DFT results

HSE06 predicts that orthorhombic SrGa₂As₂O₇ (Pnma, #62) has a calculated Eg (direct) of 4.55 eV and a calculated band-gap energy (incl. SOC) of 4.43 eV. HSE06 predicts that monoclinic K₂Ce(PO₄)₂ (P2₁/c, #14) has a calculated Eg (direct) of 3.12 eV, a calculated band-gap energy (incl. SOC) of 2.97 eV and a calculated min. direct gap (incl. SOC) of 2.97 eV. Experimentally, it has a band gap of 2.46 eV (optical absorption). HSE06 gives cubic beryllium monoxide (Fm3̄m, #225) a calculated Eg (direct) of 10.64 eV. Measurements on BeO (wurtzite, P63mc) find a band gap of 10.6 eV. HSE06 predicts that monoclinic Sr₂PtCl₈ (C2/m, #12) has a calculated Eg (direct) of 3.01 eV, a calculated band-gap energy (incl. SOC) of 2.99 eV and a calculated min. direct gap (incl. SOC) of 2.99 eV. r2SCAN predicts that rhombohedral La₃EuHf₄O₁₄ (R3̄m, #166) has a calculated Eg (direct) of 0.72 eV and a calculated band-gap energy (incl. SOC) of 0.69 eV. r2SCAN predicts that Li2Nb4O11 (C2/c) has a calculated Eg (direct) of 3.37 eV. HSE06 gives trigonal CsHoW₂O₈ (P3̄m1, #164) (remark: 4f levels left out) a calculated Eg (direct) of 6.31 eV, a calculated band-gap energy (incl. SOC) of 6.10 eV and a calculated min. direct gap (incl. SOC) of 6.19 eV. HSE06 predicts that orthorhombic NaAlGeO₄ (Pna2₁, #33) has a calculated Eg (direct) of 5.78 eV and a calculated band-gap energy (incl. SOC) of 5.78 eV. G₀W₀@r2SCAN predicts that monoclinic Bi₃O₄Cl (C2/c, #15) (geometry optimized with r2SCAN) has a calculated Eg (direct) of 4.11 eV. HSE06 predicts that cubic Cs₄Ge₃Si (P4̄3n, #218) has a calculated Eg (direct) of 1.97 eV. r2SCAN gives monoclinic AgCdAlTe₃ (Cm, #8) a calculated Eg (direct) of 0.92 eV. HSE06 predicts that tetragonal PbPaNS₂ (P4/nmm, #129) has a calculated Eg (direct) of 1.28 eV, a calculated band-gap energy (incl. SOC) of 1.17 eV and a calculated min. direct gap (incl. SOC) of 1.17 eV. HSE06 predicts that triclinic LuMoO₄ (P1̄, #2) has a calculated Eg (direct) of 2.05 eV and a calculated band-gap energy (incl. SOC) of 1.96 eV. HSE06 gives CuMgVO4 (Cmcm) a calculated Eg (direct) of 2.83 eV. PBEsol predicts that monoclinic K₃GdF₆ (P2₁/c, #14) has a calculated Eg (direct) of 5.47 eV. r2SCAN+rVV10 predicts that orthorhombic C₁₄H₁₆CuN₆S₂ (Cmc2₁, #36) has a calculated Eg (direct) of 1.40 eV.